First-principles data

Compound; Space group; Case; Theory; Volume [Å³/atom]; experiment
ordered Hg0.2Cd0.8Se; P3m1, No. 156; -; r2SCAN+rVV10; 28.5; -
AuGa; P2_13, No. 198; -; PET-OMAD-S (machine-learned potential); 17.0; AuGa (Pnma): volume = 17.14 Å³/atom (diffraction)
AlPO4; R-3, No. 148; -; r2SCAN+rVV10; 14.6; AlPO4 (P3221): volume = 12.88 Å³/atom (298 K, diffraction)
2H delafossite CuYO2; -; -; PET-OMat-S (machine-learned potential); 15.6; -
Ta2NbN3; R32, No. 155; biaxial ε∥ = +3.6%, (0001) plane; PBEsol; 11.3; -
α-Al; -; biaxial ε∥ = -0.8%, (111) plane; AM05; 15.9; unstrained Al (Fm-3m): volume = 16.60 Å³/atom (diffraction)
beta-cristobalite-type GeO2; I-42d, No. 122; -; MACE-MPA-0 (machine-learned potential); 17.1; GeO2 (P42/mnm): volume = 9.22 Å³/atom (diffraction)
NaNi3AlO5; P2_1/m, No. 11; -; r2SCAN; 9.3; -
SrCaF4; P4/nmm; -; r2SCAN; 14.6; -
NaMn2As2; I4/mmm, No. 139; -; r2SCAN; 19.9; -
TiMo; Pm-3m, No. 221; -; MACE-MPA-0 (machine-learned potential); 15.9; -
Cs2PbO3; Cmcm, No. 63; -; r2SCAN; 22.6; -
rock-salt YS; Fm-3m, No. 225; +1% uniaxial strain parallel to [110]; PET-OMat-S (machine-learned potential); 21.1; unstrained YS (Fm-3m): volume = 20.65 Å³/atom (diffraction)
cubic BaF2; -; -; PBEsol; 19.2; volume = 19.86 Å³/atom (diffraction)
gamma-TiCu; -; -; PET-OMAD-S (machine-learned potential); 13.8; volume = 14.22 Å³/atom (diffraction)
ordered AlAs0.5Sb0.5; P-4m2, No. 115; -1.2% uniaxial strain parallel to [001]; LDA; 25.2; -
PbI2; R3m, No. 160; -; r2SCAN+rVV10; 42.1; PbI2 (R-3m): volume = 41.84 Å³/atom (diffraction)
Li2PtGa; F-43m, No. 216; -; r2SCAN; 13.7; volume = 13.97 Å³/atom (diffraction)
beta-cristobalite SiO2; I-42d; -; LDA; 13.0; SiO2 (P3121): volume = 12.62 Å³/atom (diffraction)
Co2P; Fm-3m, No. 225; -; r2SCAN; 11.1; Co2P (Pnma): volume = 10.92 Å³/atom (diffraction)
rock-salt NbC; -; biaxial ε∥ = +0.8%, (001) plane; MEAM (force field); 12.0; unstrained NbC (Fm-3m): volume = 11.16 Å³/atom (diffraction)
Na2HfO3; C2/m; -; r2SCAN; 12.2; -
CsNaSe; P6_3/mmc, No. 194; -; r2SCAN; 35.8; CsNaSe (P4/nmm): volume = 33.56 Å³/atom (diffraction)
Y3Ru2Ge3; Cmcm; -; r2SCAN+rVV10; 19.9; -